DFT results

zinc selenate (ZnSeO4) [Cmcm] was studied in DFT (r2SCAN) (remark: without LO-TO splitting), where its highest Γ-point phonon frequency equals 926 cm^-1.

Within SevenNet-l3i5 (machine-learned potential), Ga4InIrY [P4/mmm] (remark: without LO-TO splitting) is found to have a highest Γ-point phonon frequency of 208 cm^-1.

ordered In0.75Al0.25Sb [I-42m] was studied in DFT (PBEsol) (remark: without LO-TO splitting), where its highest Γ-point phonon frequency equals 298 cm^-1.

Within r2SCAN+D3(BJ), C2H6Br2SSe [P2_1/c] (at p = 0.5 GPa) (remark: without LO-TO splitting) is found to have a highest Γ-point phonon frequency of 3183 cm^-1.

Within r2SCAN+rVV10, BiBaS2F [P4/nmm] (remark: has imaginary modes; without LO-TO splitting) is found to have a highest Γ-point phonon frequency of 371 cm^-1.

Within SevenNet-l3i5 (machine-learned potential), Tl2Ba [Imma] (remark: without LO-TO splitting) is found to have a highest Γ-point phonon frequency of 74 cm^-1.

AlMnF5 [Immm] (under biaxial strain of +2.4% in the (100) plane, other dimensions fixed) was studied in DFT (r2SCAN) (remark: without LO-TO splitting), where its highest Γ-point phonon frequency equals 673 cm^-1.

Han purple (BaCuSi2O6) [I4_1/acd] was studied in DFT (r2SCAN) (remark: without LO-TO splitting), where its highest Γ-point phonon frequency equals 1099 cm^-1.

ZnCd2S3 [Cmc2_1] was studied in DFT (r2SCAN) (remark: without LO-TO splitting), where its highest Γ-point phonon frequency equals 320 cm^-1.

L12 TiPt3 [Pm-3m] (at 4 GPa) was studied in hybrid DFT (HSE06) (remark: without LO-TO splitting), where its highest Γ-point phonon frequency equals 180 cm^-1.

CoGeSi [F-43m] was studied in N12 (remark: without LO-TO splitting), where its highest Γ-point phonon frequency equals 299 cm^-1.

Within DFT (PBEsol), Al2GaN3 [P6_3mc] (at p = 12 GPa) (remark: without LO-TO splitting) is found to have a highest Γ-point phonon frequency of 888 cm^-1.

Al5N4P [Imm2] was studied in PET-OMAD-S (machine-learned potential) (remark: without LO-TO splitting), where its highest Γ-point phonon frequency equals 766 cm^-1.

Within r2SCAN+rVV10, Ba2VSe4 [P21/m] (remark: without LO-TO splitting) is found to have a highest Γ-point phonon frequency of 372 cm^-1.

GaZrSc2 [P4/mmm] was studied in HSEsol (remark: without LO-TO splitting), where its highest Γ-point phonon frequency equals 212 cm^-1.

wolframite-type zinc tungstate (+1% strain applied along the [010] axis) was studied in DFT (PBEsol) (remark: without LO-TO splitting), where its highest Γ-point phonon frequency equals 878 cm^-1. In experiments on unstrained ZnWO4 (P2/c), the highest zone-centre phonon is 906.9 cm⁻¹ (Raman scattering).

Within rev-vdW-DF2, GeSH2 [Cm] (remark: without LO-TO splitting) is found to have a highest Γ-point phonon frequency of 4251 cm^-1.

InYBa2Se5 [Cmc2_1] was studied in r2SCAN+rVV10 (remark: without LO-TO splitting), where its highest Γ-point phonon frequency equals 250 cm^-1.

Within DFT (r2SCAN), Ca2ThSi8O20 [I422] (remark: without LO-TO splitting) is found to have a highest Γ-point phonon frequency of 1204 cm^-1.

Within DFT (PBEsol), CaK2H3F [Immm] (under biaxial strain of +1% in the (001) plane) (remark: without LO-TO splitting) is found to have a highest Γ-point phonon frequency of 1226 cm^-1.

Within DFT (r2SCAN), IrSrGe3 [I4mm] (remark: without LO-TO splitting) is found to have a highest Γ-point phonon frequency of 234 cm^-1.

Within PET-OMat-S (machine-learned potential), VHf8 [I4/mmm] (remark: without LO-TO splitting) is found to have a highest Γ-point phonon frequency of 165 cm^-1.

Fe3Sb4O6F6 [R3m] was studied in r2SCAN+U (remark: has imaginary modes; without LO-TO splitting), where its highest Γ-point phonon frequency equals 728 cm^-1.

LaSr2NaSe4 [P2/m] was studied in DFT (PBEsol) (remark: without LO-TO splitting), where its highest Γ-point phonon frequency equals 178 cm^-1.